First-principles data

MgInSnBi (P4mm) was studied in r²SCAN+rVV10, where its crystal density equals 7.33 g/cm³.

Ba2Nd2Fe4O11 (Cmmm) was studied in r²SCAN+U, where its hole effective mass along [001] equals 1.5 m0, its effective hole mass parallel to a equals 1.7 m0 and its b-axis hole effective mass equals 36 m0.

ZrGeTe3Se (Cmc21) was studied in HSE06, where its theoretical band-gap energy equals 0.93 eV.

Electron carriers in FePS (P21/c) was studied in r²SCAN with spin–orbit coupling (remark: The undoped crystal's own electrons and holes change the coefficient by 10 μV/K or more up to 10¹⁸ per cm³ at 600 K and up to 10²⁰ at 900 K, and the second set's often at heavier doping and lower temperature too. Those values hang on the gap, and on giving electrons and holes the same relaxation time. r2SCAN usually makes a gap too narrow), where its maximum PF/τ at 300 K equals 6.3 ×10¹⁰ W/(m K² s), its maximum PF/τ at 600 K equals 18 ×10¹⁰ W/(m K² s) and its maximum PF/τ at 900 K equals 31 ×10¹⁰ W/(m K² s).

the single-layer MoSe2/amorphous Al0.5Ta0.5O1.71N0.19 interface was studied in r²SCAN with hybrid band edges (remark: a learned potential made the glass; this method failed its lab check), where its conduction-edge offset (Al0.5Ta0.5O1.71N0.19 relative to MoSe2) equals 0.963 eV and its valence-edge offset (barrier for holes) equals 2.58 eV.

KLa(CO3)2 (C2/c) was studied in r2SCAN, where its principal component of the electric field gradient at the potassium site equals -0.93 ×10²¹ V/m², its EFG asymmetry parameter η at the K site equals 0.08, its absolute value of the nuclear quadrupole coupling constant of potassium equals 1.35 MHz, its highest nuclear quadrupole resonance frequency of potassium equals 0.677 MHz, its principal component of the electric field gradient at the lanthanum site equals -3.85 ×10²¹ V/m² and its EFG asymmetry parameter η at the La site equals 0.69.

Within HSE06, CeCu3Mn4O12 (Im-3) is found to have a theoretical band-gap energy of 0.00 eV.

Ga3SnCN3 (Pm) was studied in PET-OMat-S (machine-learned potential), where its cell volume per atom equals 13.0 Å3/atom.

Within r2SCAN, Hf3Zn2Ga4 (C2/m) is found to have a worst-axis resistivity scaling figure of merit ρ_0 × λ of 40.7 ×10⁻¹⁶ Ω m².

Within vdW-DF-cx, a 2D form of HgIrCl6 (C2) (2-layer) is found to have a spin polarisation near the Fermi level of -12.32 % and a largest local magnetic moment (spin contribution) of 0.170 Bohr magnetons.

Fr3TcO4 (Pmn21) was studied in r²SCAN+rVV10, where its electron effective mass for density of states calculations equals 0.48 m0, its effective density of states in the conduction band at 300 K equals 8.3e+18 cm⁻³, its spacing of the two lowest conduction bands in the spin channel of the CBM equals 0.51 eV, its effective mass of holes equals 39 m0, its DOS effective mass m*_DOS (holes) equals 15 m0 and its 300 K effective density of valence-band states N_V equals 1.5e+21 cm⁻³.

HfGe (Cmcm) was studied in G0W0 from r²SCAN, where its τ_e at 2 eV (G₀W₀) equals 11.2 fs, its G0W0 electron inelastic mean free path at 2 eV equals 6.7 nm, its G0W0 electron inelastic mean free path at 5 eV equals 1.1 nm, its G0W0 hole lifetime at 2 eV equals 10.6 fs and its hole IMFP at 2 eV (G0W0) equals 4.4 nm.

Within PBEsol, B5P2AsBiSb (P1) (remark: doubtful) is found to have a CBM effective mass of 0.28 m0.

Sr3AsN (Imma) was studied in r²SCAN+rVV10 and r²SCAN, where its vibrational frequency with the highest IR intensity equals 282 cm-1, its integrated intensity of the strongest infrared absorption band equals 1162 km/mol, its total infrared absorption intensity equals 4310 km/mol and its wavenumber of the highest-lying longitudinal polar phonon equals 427 cm-1.

BNH3F3 (Pbca) was studied in r²SCAN+rVV10, where its theoretical band-gap energy equals 8.62 eV.

The point defect Al_Zn in K2Zn(H2P2O7)2·2H2O (P-1) was studied in r²SCAN with HSE06 band edges (remark: further charges may be stable), where its unpaired electron count at charge +1 equals 0.00 and its unpaired electron count at charge 0 equals 1.

CaAs3 (P-1) was studied in r2SCAN, where its 4s-projected electron count per As site in the occupied bands equals 1.7, its occupied As 4s band centre relative to E_F equals -11.07 eV, its 4p-projected electron count per As site in the occupied bands equals 3.7 and its occupied As 4p band centre relative to E_F equals -3.36 eV.

SrNi (P63/mmc) (same cell size and shape as BaNi) was studied in PBEsol (remark: doubtful), where its lowest optical phonon frequency at Γ (imaginary shown as negative) equals -73.89 cm-1.

Within r2SCAN, Sc4FeAg3 (P4/mmm) is found to have an optical reflectivity R at 450 nm of 40 %, an optical reflectivity R at 550 nm of 39 %, an optical reflectivity R at 633 nm of 48 % and an optical reflectivity R at 650 nm of 49 %.

Cr2Co5Ni (I4/mmm) was studied in r2SCAN, where its lattice parameter a equals 4.936 Å, its lattice parameter c equals 7.475 Å, its crystal density equals 8.341 g/cm³ and its nearest-neighbor distance averaged over all atoms equals 2.468 Å.

Within r²SCAN+rVV10, RbAgHfTe2S (P21/m) is found to have a cell volume per atom of 28.6 Å3/atom.

The (10-13) surface of Nb5PS4 (P-6m2) was studied in r2SCAN, where its E_surf equals 1.47 J m-2.

Na3Fe2SbO6 (C2/m) was studied in HSE06, where its magnitude of the largest Fe magnetic moment within atomic spheres equals 3.50 Bohr magnetons.

Within r2SCAN, Fe2Si3 (P-3m1) is found to have a ρ_ph(300 K) along the most conductive axis of 17.76 micro-ohm cm.

Within r²SCAN+rVV10, Sm2Te3 (Pnma) is found to have an electron effective mass for density of states calculations of 0.38 m0, an effective density of states in the conduction band at 300 K of 5.8e+18 cm⁻³, a ΔE to next CB of 0.65 eV, an effective mass of holes of 0.59 m0, a DOS effective mass m*_DOS (holes) of 0.71 m0 and a 300 K effective density of valence-band states N_V of 1.5e+19 cm⁻³.

Within r²SCAN+rVV10, Fr2SiS3 (C2/m) is found to have a hole mass 4° off the a-axis of 3.7 m0, a b-axis hole effective mass of 5.1 m0 and a m_h* (4° from c*) of 14 m0.

Mg2FeTa2O8 (C2/c) was studied in HSE06, where its theoretical minimum direct band gap equals 3.25 eV and its theoretical SOC-corrected band gap equals 3.16 eV.

The point defect V_F in BaSr3F8 (Pm-3m) was studied in r²SCAN with HSE06 band edges, where its zero-phonon line (ZPL) for hole capture at q = 0 equals 6.88 eV, its E_rel (h⁺ capture at q = 0) equals 1.53 eV, its average phonon energy for hole capture in charge state 0 equals 30 meV, its Huang–Rhys factor S (lower bound, hole capture, q = 0) equals 50.4, its classical barrier for nonradiative hole capture in charge state 0 equals 4.66 eV and its emission peak energy for radiative hole capture in charge state 0 equals 5.35 eV.

Within r²SCAN+rVV10, trigonal Se (P3121) is found to have an average Bader volume of Se of 26.9 Å3.

Within r2SCAN, Mn2NiSn (F-43m) (remark: not the ground state) is found to have a magnetic moment per atom of 2.10 μB/atom. In the lab, Mn2NiSn (alloy, Fm-3m) shows a saturation moment per atom of 0.7 μB (3 K, SQUID M(H) extrapolated from 7 T to zero field).

Within r2SCAN, Sr2InOsO6 (P21/c) (at 300 K) is found to have a phonon thermal conductivity of 4.1 W/m·K, a lattice thermal conductivity κ_pure of isotopically pure material of 4.1 W/m·K, a lattice thermal conductivity at a crystallite size of 100 nm of 3.0 W/m·K, a phonon thermal diffusivity of 1.6 mm²/s, a C_V per unit volume of 2.57 MJ/(m³ K) and a heat-capacity-weighted anharmonic phonon linewidth as a percentage of frequency of 2.8.

Within r²SCAN with spin–orbit coupling, hole transport in Ba3Sc2O5F2 (I4/mmm) is found to have a maximum PF/τ at 300 K of 9.9 ×10¹⁰ W/(m K² s), a maximum PF/τ at 600 K of 22 ×10¹⁰ W/(m K² s) and a maximum PF/τ at 900 K of 36 ×10¹⁰ W/(m K² s).